Calculated properties

r²SCAN+U gives monoclinic CeTiO3Br [C2/m] a hole effective mass along [010] of 40 mₑ.
DFT-r2SCAN predicts that a self-trapped hole (STH) in tetragonal PbTiO3 (remark: no self-trapped carrier was found) has a self-trapping energy of 0.00 eV.
DFT-HSE06 predicts that Zn3(VO)2(PO4)4 [Fmm2] has a computed minimum vertical gap between the valence and conduction bands of 3.15 eV and a computed band gap with SOC of 3.10 eV.
HSE06+SOC gives conduction-band electrons in orthorhombic CuS [Cmcm] a Seebeck coefficient at 300 K and a carrier concentration of 1e+18 cm⁻³ of 5 μV/K, a Seebeck coefficient at 300 K and a carrier concentration of 1e+19 cm⁻³ of 5 μV/K, a Seebeck coefficient at 300 K and a carrier concentration of 1e+20 cm⁻³ of 5 μV/K and a Seebeck coefficient at 300 K and a carrier concentration of 1e+21 cm⁻³ of 7 μV/K.
r²SCAN+rVV10 gives orthorhombic Al2RhSe5 [Pmn2_1] a volume per atom of 22.7 Å3/atom.
r²SCAN+U predicts that alpha-NiMoO4 [C2/m] has a phonon free energy at 50 K of 73 meV/atom, a phonon free energy at 100 K of 71 meV/atom, a phonon free energy at 200 K of 63 meV/atom, a phonon free energy at 298 K of 48 meV/atom, a phonon free energy at 600 K of -35 meV/atom and a phonon free energy at 1000 K of -198 meV/atom.
r²SCAN+rVV10 gives TaCl4F [I-4] a DOS effective mass m_d* of the conduction band of 6.5 mₑ, an effective density of states at the conduction band edge at 300 K of 4.2e+20 cm^-3, an energy of the next conduction band above the lowest one of 0.07 eV, a hole effective mass m_h* of 33 mₑ, a valence-band density-of-states effective mass of 23 mₑ and an effective density of states at the valence band edge at 300 K of 2.7e+21 cm^-3.
r²SCAN+rVV10 predicts that laurionite-type Ba(OH)I has an energy above the convex hull of 0.0 meV/atom, a cohesive energy (E_coh) of 4.31 eV per atom, a density ρ of 4.75 g cm⁻³ and a ΔE_f with SOC of -2.089 eV per atom.
r²SCAN+U predicts that tetragonal Cs2AcPu2O7 [I4/mmm] has a saturation magnetisation μ_0M_s of 0.36 T.
DFT-r2SCAN gives orthorhombic Y4Pd3Cu [Pmm2] a DOS at the Fermi level of 0.64 per eV per atom.
DFT-r2SCAN gives ScCoNiSi2 [I-4m2] a bare conduction-electron plasma energy E_p of 4.96 eV, a smallest principal value of unscreened ħω_p of 4.34 eV, a lowest plasmon energy ħω_pl of 18.41 eV, a plasmonic quality factor −ε_1/ε_2 at 633 nm of 0.15, a solar energy absorption of an opaque layer of 45 % and a T_vis of a 10 nm film of 40 %.
r²SCAN+rVV10 gives rhombohedral HgZr4S8 [R-3m] an ab-plane hole mass of 0.51 mₑ and a hole eff. mass (c direction) of 0.12 mₑ.
BEEF-vdW gives orthorhombic Cs4CdHgBr2 [Amm2] a computed E_gap of 0.00 eV.
DFT-r2SCAN predicts that orthorhombic BaSrPdF6 [Aea2] (for T = 300 K) has a phonon thermal conductivity (κ_ph) of 1.3 W/mK, an isotope-pure lattice thermal conductivity (LTC) of 1.3 W/mK, a lattice thermal conductivity at a grain size of 100 nm of 1.1 W/mK, a phonon thermal diffusivity of 0.59 mm²/s, a C_V/V of 2.19 MJ/(m³ K) and an anharmonic phonon linewidth as a percentage of phonon frequency (weighted by heat capacity) of 5.4.
r²SCAN+rVV10 gives triclinic GaH2Br5 [P1] an energy above the convex hull of 13 meV/atom, a cohesive energy (E_coh) of 2.46 eV per atom and a density ρ of 3.68 g cm⁻³.
PET-MAD-S 1.6+D3(BJ) (machine-learned potential) gives CdHg4SSeTe3 [Cm] a lowest optical phonon frequency at Γ (imaginary shown as negative) of 11.77 1/cm.
DFT-r2SCAN gives tetragonal MgHfWO6 [P4_2nm] (remark: signs depend on the cell's orientation) a piezoelectric modulus e15 of -0.13 C m⁻², a piezoelectric modulus e31 of -0.06 C m⁻² and a piezoelectric modulus e33 of -0.11 C m⁻².
DFT-r2SCAN gives tetragonal TiAu2 [I4/mmm] a volume per atom of 16.9 Å3/atom. Experimentally, it has a volume of 16.74 Å³/atom (diffraction).
r²SCAN+U, with HSE06's ε∞ predicts that trigonal Ca2VO3 [P-3m1] has a static dielectric constant of 10.8.
DFT-r2SCAN gives Zr2IrIn [P4/mmm] a volume per atom of 19.9 Å3/atom.
DFT-r2SCAN gives tetragonal Sc2HfPt9 [P4/mmm] a shear modulus of 102 GPa, an elastic modulus (E) of 266 GPa, a Poisson's ratio (μ) of 0.31, a density ρ of 17.7 g cm⁻³, a bulk modulus of 229 GPa and an A^U of 0.31.
DFT-r2SCAN predicts that monoclinic YScO2Se [P2_1/m] (for T = 300 K) has a κ_L,a of 4.9 W/mK, a b-direction phonon thermal conductivity k_ph of 10 W/mK and a c-axis phonon thermal conductivity k_ph of 7.2 W/mK.
r²SCAN+U gives Ba2NiPuO6 [Fm-3m] an average QTAIM charge of Ba of 1.60 e, an average QTAIM charge of Ni of 1.37 e, an average QTAIM charge of Pu of 2.56 e and an average QTAIM charge of O of -1.19 e.
HSE06+SOC gives p-type carriers in orthorhombic HfTiO4 [P2_12_12] a Seebeck coefficient at 300 K and a carrier concentration of 1e+18 cm⁻³ of 663 μV/K, a Seebeck coefficient at 300 K and a carrier concentration of 1e+19 cm⁻³ of 466 μV/K, a Seebeck coefficient at 300 K and a carrier concentration of 1e+20 cm⁻³ of 280 μV/K and a Seebeck coefficient at 300 K and a carrier concentration of 1e+21 cm⁻³ of 130 μV/K.
DFT-r2SCAN predicts that rhombohedral Au6Zn8Ge [R-3] has a 4p-projected electron count per Ge site in the occupied bands of 3.4 and a centroid of the occupied Ge 4p PDOS (E_F = 0) of -3.88 eV.
DFT-r2SCAN gives tetragonal RuZn4 [I4/m] a real part of the dielectric constant at a wavelength of 633 nm of 5.0 and an absorptive part ε_2 of the complex permittivity for 633 nm light of 21.
DFT-r2SCAN predicts that orthorhombic La2Au3Al [Pmm2] has an ω_p of 3.53 eV, a Fermi velocity v_F (rms) of 4.25 ×10⁵ m/s, a resistivity–mean free path product (ρλ) of 18.4 ×10⁻¹⁶ Ω m², a minimum plasma frequency of 2.95 eV, an ω_p,max of 3.90 eV and a ρλ product along the best axis of 15.5 ×10⁻¹⁶ Ω m².
DFT-r2SCAN gives monoclinic Zr6C3O2 [C2/m] a ΔE_f of -1.69 eV per atom.
DFT-HSE06 gives orthorhombic VOBr [Pmmn] a computed minimum vertical gap between the valence and conduction bands of 2.95 eV.
DFT-r2SCAN gives Pb3Sb4O9 [R3] a ΔE_f of -1.25 eV per atom.
DFT-PBEsol predicts that tetragonal Mg2AgInSe4 [I-42m] (under an applied pressure of 3 GPa) has a lowest optical phonon frequency at Γ (imaginary shown as negative) of 28.96 1/cm.
r²SCAN0, of the electrons alone, at long wavelengths predicts that Rb2HfO3 [Cmcm] has a n_max − n_min of 0.064 and a refractive index (RI) of 1.673.